1. CaNi2Si3 (space group P4mm, no. 99): r²SCAN density 4.51 g/cm³, cohesive energy 4.78 eV/atom, states at Fermi level 0.37 per eV per atom
2. CaGa2 (space group P6_3/mmc, no. 194): MACE-MPA-0 (machine-learned potential) energy of formation -0.53 eV per atom [lab value: formation enthalpy -116 kJ/mol (at 298 K, by liquid-gallium solution calorimetry)]
3. Ti2CGe MAX phase, at 6 GPa: GGA-PBEsol volume 12.6 Å³ per atom
4. C, sheet, +1% biaxial strain in its plane: GGA-PBEsol work function 4.39 eV
5. Nb2MoRu (space group P4/mmm, no. 123): PBEsol+SOC density of states within about 0.2 eV of the Fermi level 0.467 states/eV per atom, mean Fermi velocity 3.969 10⁵ m/s
6. magnesite (MgCO3): GW (G₀W₀@PBE) calculated band gap 8.39 eV
7. Sr3Pb2O7 (space group Cmc2_1, no. 36): r²SCAN net moment 0.00 μB per atom
8. KNbCl6 (space group R-3): r²SCAN+rVV10 net moment 0.00 μB per atom
9. BaThO3 (space group I4/mcm): r²SCAN net moment 0.00 μB per atom
10. La3MoN5 (space group I4/mcm, no. 140): HSE calculated band gap 1.51 eV
11. Hf2TiC3 (space group P-3m1, no. 164): r²SCAN energy of formation -1.07 eV per atom
12. LiGeCl3 (space group R3c, no. 161): r²SCAN calculated band gap 2.61 eV
13. Ag2Li2OI2 (space group I4/mmm, no. 139): HSE06@PBE calculated smallest direct gap 3.386 eV
14. KLiSeO4 (space group Cc): r²SCAN energy of formation -1.57 eV per atom
15. rock salt LaP (space group Fm-3m, no. 225), -1.5% uniaxial strain along [001]: LDA (VWN) density of states within about 0.2 eV of the Fermi level 0.103 states/eV per atom
16. KIO3 (space group R3c, no. 161): r²SCAN+rVV10 density 4.16 g/cm³, energy above competing phases -97 meV/atom, cohesive energy 3.23 eV/atom [lab value: KIO3 (monoclinic): density 3.89 g/cm³ (298 K)]